Simulation summary

At the r²SCAN level, the point defect V$_{Cu}^{×}$ in CuH$_{2}$K (I$\bar{4}$2d) (supercell size: 32 atoms) shows a theoretical largest spacing between adjacent energy levels near the Fermi level of 2.550 eV and a theoretical electronic gap between occupied and empty levels of 0.000 eV.
According to rev-vdW-DF2, PbAlO(BO3) (Pnma) has a bulk modulus B of 83 GPa.
At the HSE level, ReB2S4 (P-1) shows a theoretical bandgap energy of 2.0 eV.
At the r²SCAN level, Au$_{2}$EuO$_{16}$S$_{4}$ (C2/m) shows a spontaneous magnetization of 0.24 T and a spin polarization P at the Fermi energy of 100 %.
At the HISS level, copper disulfide (CuS$_{2}$) (R$\bar{3}$m) shows a theoretical bandgap energy of 0.0 eV. In the lab, CuS2 (Pa-3) shows a band gap of 0 eV (a metal, no gap).
According to r²SCAN+rVV10, Mo(110) on ZrSiO4(101) (zircon structure) has an interfacial distance of 2.15 Å.
At the HSE level, GaInO$_{3}$ II shows a ΔE$_{f}$ of -1.8 eV per atom.
According to r²SCAN+rVV10, melt-quenched amorphous SiLaON (30.2 at.% Si, 9.5 at.% La, 31.3 at.% O and 28.9 at.% N) (remark: a learned potential made the glass) has a ρ of 3.81 g/cc.
According to r²SCAN, NbPd$_{7}$ (I4/mmm) has a CIELAB lightness of 84, an a* value of 3, a color parameter b* of 2 and a CIELAB chroma of 3.
According to r²SCAN+rVV10, Ag$_{3}$AsSe$_{4}$ (Pmn2$_{1}$) has a Bader volume averaged over Ag sites of 21.5 Å³, a Bader volume averaged over As sites of 18.1 Å³ and a Bader volume averaged over Se sites of 28.5 Å³.
According to r²SCAN+D4, AuClCsRb (R3m) has an orientationally averaged electronic relative permittivity ε$_{r}$,∞ of 2.972, a long-wavelength refractive index n$_{∞}$ averaged over polarisation directions of 1.724 and a refractive index difference n$_{e}$ − n$_{o}$ of -0.047.
At the LDA level, Cu$_{2}$NiPd$_{4}$ (C2/m) shows a magnetic moment per atom of 0.1 Bohr magnetons per atom.
At the r²SCAN level, Ag$_{2}$MoPd (P2/m) shows a ΔE$_{f}$ of 0.0 eV per atom.
At the r²SCAN level, La20Co8C12Te7 (Fm-3m) shows a nearest-neighbour bond length d(Co–C) of 1.88 Å, a nearest-neighbour bond length d(La–C) of 2.57 Å and a nearest-neighbour bond length d(La–Te) of 3.38 Å.
At the r²SCAN level, BaFH$_{3}$Mg (Cmcm) shows an effective mass of holes in the c direction of 0.60 m_e, a m$_{h}$* along b of 0.72 m_e and a m*$_{h}$,a of 0.78 m_e.
At the r²SCAN with HSE06 band edges level, the point defect V$_{Ga}$ in Ga$_{4}$S$_{7}$Sn (Pc) (Wyckoff position 2a at (0.5, 0.07, 0.0), chemical potentials most favourable to the defect) (remark: further charges may be stable) shows a formation energy in the +3 charge state with the Fermi level at the valence band maximum of 1.37 eV, a formation energy in the +2 charge state with the Fermi level at the valence band maximum of 1.68 eV, a formation energy in the +1 charge state with the Fermi level at the valence band maximum of 1.97 eV, a formation energy in the 0 charge state with the Fermi level at the valence band maximum of 2.87 eV, a formation energy in the -1 charge state with the Fermi level at the valence band maximum of 3.42 eV and a formation energy in the -2 charge state with the Fermi level at the valence band maximum of 4.75 eV.